With PBEsol, we obtain for Ir1 Ta2 W2 in I4/mmm a volume of 16.2 Å³ per atom.
Calculations on Cr1 Ga3 Pt4 Sr2 in P$\bar{4}$m2 with r2SCAN yield a volume of 19.6 Å³ per atom.
Calculations on Ge1 In2 Mg1 N4 in Pmn2$_1$ with r²SCAN+rVV10 yield a volume of 13.5 Å³ per atom.
With r²SCAN+rVV10, we obtain for C$_{12}$H$_8$CdN$_2$O$_4$S in P$\bar{4}$2$_1$m a volume of 12.0 Å³ per atom.
With r2SCAN, we obtain for Fe2CuGe in P4/mmm a volume of 12.3 Å³ per atom.
With HSE06, we obtain for BaMg4La in F-43m a volume of 31.1 Å³ per atom.
Calculations on 1T-SiTe$_2$ with LDA yield a volume of 26.0 Å³ per atom.
Calculations on B2 Mo1 V2 in P4/mbm with r2SCAN yield a volume of 10.3 Å³ per atom.
With r²SCAN+U, we obtain for F6 K1 Pu1 Rb2 in P2$_1$/c a volume of 20.8 Å³ per atom.
Calculations on Ba1 La1 Rh2 Sb2 in P$\bar{3}$m1 with r²SCAN+rVV10 yield a volume of 26.8 Å³ per atom.
Calculations on Ba1 C1 O3 in P$\bar{6}$2m with r2SCAN yield a volume of 14.7 Å³ per atom. When Ba1 C1 O3 (Pnma) is measured, the volume is 15.22 Å³/atom (diffraction).
Calculations on PbSiGe6 in I-4 (+2% biaxial strain in the (001) plane) with r²SCAN+SOC yield a volume of 24.9 Å³ per atom.
With r²SCAN+U, we obtain for Dy1 Fe6 O34 P8 Rb7 in P$\bar{1}$ a volume of 14.7 Å³ per atom.
With PBEsol, we obtain for BeTe in F-43m (+1.5% uniaxial strain along [001]) a volume of 22.2 Å³ per atom.
Calculations on CoTiI6 in C2/m with r²SCAN+U+rVV10 yield a volume of 35.6 Å³ per atom.
With HSE06, we obtain for Cr1 Ir2 Ru4 Ti1 in Cmmm a volume of 13.4 Å³ per atom.
With r2SCAN, we obtain for Al8 Ca1 Rh2 in Pbam a volume of 17.2 Å³ per atom.
With r2SCAN, we obtain for In2 Mo1 Ni9 in P4/mmm a volume of 12.2 Å³ per atom.
Calculations on Au1 Y3 Zn2 in P4/mmm with AM05 yield a volume of 22.0 Å³ per atom.
With r2SCAN, we obtain for Ge3 La2 Mg1 Pd4 in P$\bar{4}$m2 a volume of 19.7 Å³ per atom.
With r²SCAN+U, we obtain for Nb2 Ni1 O6 in C2/m a volume of 11.3 Å³ per atom. Experiment gives Nb2 Ni1 O6 (Pbcn) a volume of 11.16 Å³/atom (diffraction).
Calculations on B2 VRu in Pm-3m with r2SCAN yield a volume of 13.3 Å³ per atom. In the lab, it shows a volume of 13.37 Å³/atom (diffraction).
With HSE06, we obtain for Ca1 N3 Ti2 in Immm a volume of 11.7 Å³ per atom.
Calculations on ordered Sr$_{1.5}$Ca$_{3.5}$Ga$_2$ in C2/m with r2SCAN yield a volume of 33.7 Å³ per atom.
With LDA, we obtain for Li3 Mg1 in Pm$\bar{3}$m a volume of 18.9 Å³ per atom.
Calculations on Ra2InSb2F in P42/mcm with r²SCAN+rVV10 yield a volume of 34.4 Å³ per atom.
With r²SCAN+D3(BJ), we obtain for HfZr2Se6 in P-31c (-1% biaxial strain in the (0001) plane) a volume of 25.0 Å³ per atom.
Calculations on As2 Bi1 Ga4 P1 in I$\bar{4}$ with GFN1-xTB (tight binding) yield a volume of 26.7 Å³ per atom.
Calculations on Co9S8 in Fm-3m with r2SCAN yield a volume of 13.5 Å³ per atom. When it is measured, the volume is 14.39 Å³/atom (diffraction).
With r2SCAN, we obtain for L12-ordered Fe$_3$Pt a volume of 13.1 Å³ per atom. Experiment gives it a volume of 12.97 Å³/atom (diffraction).
With LDA, we obtain for CuAgZnSiSe4 in I-4 a volume of 21.4 Å³ per atom.
With r2SCAN, we obtain for Al1 Cd4 Ga1 Pd2 in P$\bar{6}$m2 ((0001)-plane biaxial strain: +2.4%) a volume of 19.1 Å³ per atom.